orthorhombic AsBiCd$_{2}$O$_{6}$ (No. 36), neutral H in an interstitial position, 40-atom cell, from the pure elements
functional: r2SCAN+SOC
remark: doubtful: it includes the strain energy of another functional's geometry
E$_{f}$: 1.22 eV

Co2VSi (I4/mmm), no spin
functional: r²SCAN
D$_{calc}$: 7.48 g cm⁻³
cohesive energy: 5.03 eV atom⁻¹
electronic density of states at the Fermi level N(E$_{F}$): 1.379 per eV per atom

15R-SZn
functional: PET-OMat-S+D3(BJ) (machine-learned potential)
formation enthalpy: -0.87 eV atom⁻¹
measured: SZn (sphalerite, F-43m): formation enthalpy -206 kJ/mol, or -1.068 eV/atom (298 K)

rhombohedral F$_{6}$MgSi (No. 148)
functional: HSE06
high-frequency dielectric constant: 1.86
n: 1.37
refractive index anisotropy (Δn): 0.001
sub-bandgap reflectance: 0.024
electronic polarizability: 4.80 Å³ per formula unit

Si$_{2}$N$_{2}$O glass, Fe replacing Si, mean over sites, Fermi level at the valence band's top, against bcc Fe and Si
functional: r²SCAN
remark: the same calculation in HSE06 failed its lab check in oxides; a learned potential made the glass
E$_{f}$ (q = +1): 4.88 eV
E$_{f}$ (q = 0): 4.68 eV
E$_{f}$ (q = -1): 5.40 eV
E$_{f}$ (q = -2): 8.10 eV

fcc Ir (Fm-3m), at 300 K
functional: r²SCAN
cutoff frequency for 50% of the phonon heat transport: 121 cm⁻¹
cutoff frequency for 90% of the phonon heat transport: 153 cm⁻¹

Ba3SrMg2Te2O12 (R3m)
functional: r²SCAN
remark: signs depend on the cell's orientation
nonlinear optical coefficient d$_{33}$: -0.26 pm/V
nonlinear optical coefficient d$_{22}$: 0.17 pm/V
nonlinear optical coefficient d$_{31}$: 0.11 pm/V

anhydrite II (CaO$_{4}$S)
functional: PET-OMat-S (machine-learned potential)
atomic volume: 13.2 Å3/atom
measured: volume 12.76 Å³/atom (diffraction)

cubic ordered CdTe$_{0.875}$Se$_{0.125}$ (No. 216)
functional: r2SCAN+rVV10
α$_{V}$/3 at 300 K: 4.6 ×10⁻⁶ K⁻¹
average linear CTE (300–1000 K): 4.9 ×10⁻⁶ K⁻¹
mean linear CTE at 300 K (full QHA): 4.8 ×10⁻⁶ K⁻¹
average Gruneisen parameter at 300 K: 0.50
thermal pressure slope α$_{V}$·K$_{T}$ at 300 K: 0.60 MPa/K
relative volume increase due to zero-point motion: 0.27 % of volume

hexagonal NiO$_{2}$ (No. 186), -0.75% biaxial strain in the (0001) plane
functional: vdW-DF-cx
remark: doubtful: it relaxed to a cell whose proportions differ from the given one's by over 8%
lowest zone-center optical phonon frequency (negative if imaginary): 50.33 cm⁻¹

tetragonal La$_{4}$N$_{5}$Y (No. 79)
functional: r2SCAN shifted to the HSE06 gap
n(0): 2.87
high-frequency dielectric constant: 8.23
589 nm refractive index: 3.24
double refraction at long wavelengths: 0.285
birefringence (λ = 589 nm): 0.275
optical absorption edge at 1 μm⁻¹ (direct transitions only): 1.03 eV

rhombohedral Ba$_{2}$Pt$_{9}$Sr (No. 166)
functional: r²SCAN
incompressibility: 136 GPa

InGa5P4As2 (P3m1)
functional: GFN1-xTB (tight binding)
lowest zone-center optical phonon frequency (negative if imaginary): 29.82 cm⁻¹

cubic CV$_{3}$Zr$_{3}$ (No. 227), neutral vanadium monovacancy, site 32e at 0.2 0.2 0.2, V-rich
functional: r²SCAN
ΔM$_{tot}$: 2 μB

tetragonal N$_{6}$Ti$_{3}$W (No. 129)
functional: r²SCAN
formation enthalpy: -1.24 eV atom⁻¹

tetragonal PdPt$_{2}$V (No. 139)
functional: r²SCAN
Pt–Pt nearest-neighbor distance: 2.73 angstrom
V–Pd nearest-neighbor distance: 2.73 angstrom

monoclinic BaHf$_{2}$O$_{5}$ (No. 12), native Hf interstitial, in the growth that favours it most
functional: r2SCAN with HSE06 band edges
remark: further charges may be stable
formation energy in the +4 charge state with the Fermi level at the valence band maximum: -13.77 eV
formation energy in the +3 charge state with the Fermi level at the valence band maximum: -9.71 eV
formation energy in the +2 charge state with the Fermi level at the valence band maximum: -5.55 eV

rhombohedral CuMg$_{4}$Pt$_{2}$ (No. 166)
functional: r²SCAN
N(E$_{F}$): 0.35 per eV per atom

Cu$_{3}$Ge(001) [Pmmn]/KNdS$_{2}$(0001) [R-3m]
functional: r2SCAN+rVV10
d$_{min}$ (film–substrate): 3.32 angstrom
interface dipole potential step ΔV: 2.25 eV

rhombohedral Dy$_{3}$HfNa$_{3}$S$_{8}$ (No. 166)
functional: r²SCAN
electron effective mass m$_{n}$* (density of states): 0.71 m_0
N$_{C}$ (300 K): 1.5e+19 cm^-3
spacing of the two lowest CBs: 0.17 eV
valence-band hole effective mass: 0.92 m_0
density-of-states mass m$_{d}$* for holes: 2.2 m_0
300 K effective density of valence-band states N$_{V}$: 8e+19 cm^-3

monoclinic Fe$_{2}$HfPd$_{8}$ (No. 12)
functional: r²SCAN
magnetisation μ$_{0M}$: 0.53 T
electron spin polarisation at ε$_{F}$: -25 %

orthorhombic GeNb$_{2}$Si$_{2}$TaTi$_{3}$ (No. 46)
functional: revTPSS
remark: doubtful: it includes the strain energy of another functional's geometry
formation enthalpy: -0.70 eV atom⁻¹

monoclinic Ca$_{2}$S$_{5}$Sb$_{2}$ (No. 14), native Sb interstitial
functional: HSE06
remark: further charges may be stable
(2+/3+) level relative to the valence band maximum: 0.28 eV
(2+/3+) level's depth below the conduction band minimum: 1.86 eV
(+/2+) level relative to the valence band maximum: 1.18 eV
(+/2+) level's depth below the conduction band minimum: 0.96 eV
(0/+) level relative to the valence band maximum: 1.57 eV
donor ionization energy (0/+): 0.57 eV

tetragonal GaMg$_{4}$Pd (No. 97)
functional: r²SCAN
Im ε$_{inter}$ at ħω = 0.5 eV: 115
Im ε$_{inter}$ at ħω = 0.75 eV: 85
Im ε$_{inter}$ at ħω = 1 eV: 54
Im ε$_{inter}$ at ħω = 1.25 eV: 38
Im ε$_{inter}$ at ħω = 1.5 eV: 22
Im ε$_{inter}$ at ħω = 2 eV: 16

rhombohedral NbO$_{12}$Sc$_{6}$ (No. 148), (0001) face, 3 O termination above 3 O and 3 Sc
functional: r²SCAN
average surface stress (f$_{xx}$ + f$_{yy}$)/2 (positive in tension): 2.7 N/m

BaLu2PdO5 (P4/mbm)
functional: r²SCAN
energy above the convex hull: 37 meV per atom
cohesive energy: 6.14 eV atom⁻¹
D$_{calc}$: 9.32 g cm⁻³

orthorhombic HfO$_{4}$Sn (No. 65)
functional: r2SCAN+rVV10
formation enthalpy: -2.88 eV atom⁻¹

tetragonal BGa$_{2}$P$_{3}$ (No. 119)
functional: PET-OMat-S (machine-learned potential)
incompressibility: 99 GPa

orthorhombic Ca$_{2}$Ir$_{2}$Mg (No. 71)
functional: r²SCAN
atomic volume: 21.4 Å3/atom

hexagonal B$_{2}$Cr (No. 194)
functional: r²SCAN
formation enthalpy: -0.34 eV atom⁻¹
measured: B2Cr (hexagonal, P6/mmm): formation enthalpy -30 kcal/mol

CuRhSe2 (R-3m)
functional: r²SCAN
m$_{h}$* (ab plane): 1.6 m_0
effective mass of holes in the c direction: 0.71 m_0

monoclinic AuCaO$_{2}$ (No. 12)
functional: MACE-MPA-0 (machine-learned potential)
incompressibility: 76 GPa